LaCo (space group R-3m); optB88-vdW; minimum optical phonon frequency ω_min at the Γ point (imaginary modes negative): 51.49 cm⁻¹
Mn2(SO4)3 (space group R-3); r2SCAN+U; one-dimensional rms displacement of Mn atoms at 298 K: 0.080 angstrom; one-dimensional rms displacement of S atoms at 298 K: 0.081 angstrom; one-dimensional rms displacement of O atoms at 298 K: 0.110 angstrom
YFeBC (space group P4/nmm); r2SCAN; C 2p-band center vs. E_F (occupied states): -2.99 eV
Li2Sr2Ge5O13 (space group P-1); r2SCAN; formation energy: -2.19 eV/atom
MgRu2O6 (space group P42/mnm); HSE06; formation energy: -1.34 eV/atom
WMnRu2 (space group Fm-3m); r2SCAN; cell volume per atom: 14.3 Å³/atom
ScSi2 (space group I41/amd); r2SCAN; superconducting pairing gap: 0.30 meV; relative spread of the superconducting gap: 34 %; London length λ_L: 50 nm; coherence length ξ: 280 nm; phonon-enhanced Sommerfeld coefficient: 4.4 mJ/(K² mol of formula units); N(E_F) for both spins: 0.42 per eV per atom
α-Al2O3 (space group R-3c), complex of a carbon atom occupying an oxygen lattice site and a silicon atom occupying an aluminum lattice site; r2SCAN (remark: the host may rearrange around C_O–Si_Al(+7); C_O–Si_Al(+7) may not be converged; C_O–Si_Al(+5) has rearranged away from the named sites; C_O–Si_Al(+5) may not be converged; the host may rearrange around C_O–Si_Al(+5)); (+7/+5) charge transition level above the VBM: -0.35 eV
KLiGeO3 (space group Cmcm); r2SCAN; formation energy: -2.00 eV/atom
Ti3Pd2PtGe2Si (space group Amm2); PET-OMat-S (machine-learned potential); cell volume per atom: 15.5 Å³/atom
Pt8AgAu (space group P2/m); PBEsol; average distance from Ag to its 12 nearest neighbors: 2.808 angstrom; average distance from Au to its 12 nearest neighbors: 2.807 angstrom
Mg2CuGaSe4 (space group I-42m); PBEsol (remark: doubtful); total (electronic + ionic) dielectric constant: 9.7
BaSi(PO4)2 (space group C2/m), vacant silicon site; r2SCAN with HSE06 band edges (remark: further charges may be stable); full width at half maximum of the emission band at room temperature for electron capture at charge -3: 0.94 eV
Ba2GaSe4 (space group P21/c), cell and ions relaxed in r2SCAN+rVV10; mBJ; calculated smallest valence-to-conduction band separation at the same k-point: 1.69 eV [lab value: band gap = 1.63 eV (UV/vis/NIR diffuse reflectance)]
Ni4PdPt (space group Pmmm); r2SCAN; cell volume per atom: 12.2 Å³/atom
α-ZnCl2; r2SCAN+rVV10; n-type DOS effective mass: 0.43 m_0; N_c at room temperature: 7.1e+18 cm^-3; energy separation to the next conduction band: 2.02 eV; effective hole mass: 2.0 m_0; m_dh*: 3.2 m_0; valence-band effective DOS at room temperature: 1.4e+20 cm^-3
PX-phase PbTiO3, native titanium interstitial; HSE06 (remark: further charges may be stable); (+3/+2) charge transition level above the VBM: 2.17 eV; (+3/+2) charge transition level below the CBM: 1.34 eV; (+2/+1) charge transition level above the VBM: 3.03 eV; (+2/+1) charge transition level below the CBM: 0.48 eV
Ba4PdTaO8 (space group Cmmm); HSE06; calculated E_gap: 2.36 eV
SrRuO3 (space group I4/mcm), uniaxial strain ε = +2% along [001]; r2SCAN; total magnetic moment per atom: 0.40 μB/atom [lab value: unstrained SrRuO3 (orthorhombic): saturation moment per atom = 0.28 μB (low temperature)]
Cs2As3 (space group Fmmm); r2SCAN+rVV10 shifted to the HSE06 gap; long-wavelength limit of the optical refractive index n_∞: 2.67; ε_inf: 7.11; long-wavelength Δn: 0.792; 589 nm birefringence: 0.960; direct absorption onset at α = 1 μm⁻¹: 1.32 eV; calculated absorption onset relative to the band gap: 0.41 eV
MgSO4·H2O (space group C2/c); r2SCAN; phonon free energy at 50 K: 144 meV/atom; phonon free energy at 100 K: 143 meV/atom; phonon free energy at 200 K: 137 meV/atom; phonon free energy at 298 K: 126 meV/atom; phonon free energy at 600 K: 65 meV/atom; phonon free energy at 1000 K: -61 meV/atom
Ba2Bi2O2S3 (space group C2/m); r2SCAN+rVV10; n-type DOS effective mass: 1.3 m_0; N_c at room temperature: 3.8e+19 cm^-3; energy separation to the next conduction band: 0.88 eV; effective hole mass: 0.73 m_0; m_dh*: 0.91 m_0; valence-band effective DOS at room temperature: 2.2e+19 cm^-3
TiAg4 (space group I4/m); r2SCAN; cell volume per atom: 17.0 Å³/atom
Ni7Pt2Cu (space group P-1); r2SCAN; μ_Pt: 0.27 μ_B
Hf4MnCu (space group P4/mmm), +1% uniaxial strain along [100], other dimensions held; PBEsol; spin polarization near E_F: -20.93 %; σ (uniaxial, tension positive): 2.156 GPa
Sr2TmRuO6 (space group P21/c); r2SCAN (remark: without LO-TO splitting); highest optical phonon frequency at Γ: 775 cm⁻¹
Re2IrB6 (space group Cmcm); r2SCAN; theoretical density: 12.77 g/cm^3; energy above the lowest-energy combination of other phases: 23 meV/atom; cohesive energy: 6.94 eV/atom; density of states at the Fermi level: 0.25 per eV per atom
Sr2OsO5(OH) (space group P1); r2SCAN; cell volume per atom: 13.3 Å³/atom
Y3Ag2Ga4 (space group C2/m); r2SCAN; L* value: 77; CIELAB a*: 0.00; CIE b*: 6; chroma C*: 6
Na2MnCr2Se6 (space group C2/m); r2SCAN; average on-site IFC (Na): 28 N/m; average on-site IFC (Mn): 165 N/m; average on-site IFC (Cr): 161 N/m; average on-site IFC (Se): 110 N/m
Ca2Ru2GeSi (space group P4mm); r2SCAN; interband part of Im ε(ω) at a photon energy of 0.5 eV: 2.4; interband part of Im ε(ω) at a photon energy of 0.75 eV: 13; interband part of Im ε(ω) at a photon energy of 1 eV: 34; interband part of Im ε(ω) at a photon energy of 1.25 eV: 26; interband part of Im ε(ω) at a photon energy of 1.5 eV: 20; interband part of Im ε(ω) at a photon energy of 2 eV: 14
cubic SrTiO3(110) covered by monoclinic LaTaO4(100); r2SCAN+rVV10 with HSE06 band edges; band offset VBM(LaTaO4) − VBM(SrTiO3): -0.05 eV; band offset CBM(LaTaO4) − CBM(SrTiO3): 1.61 eV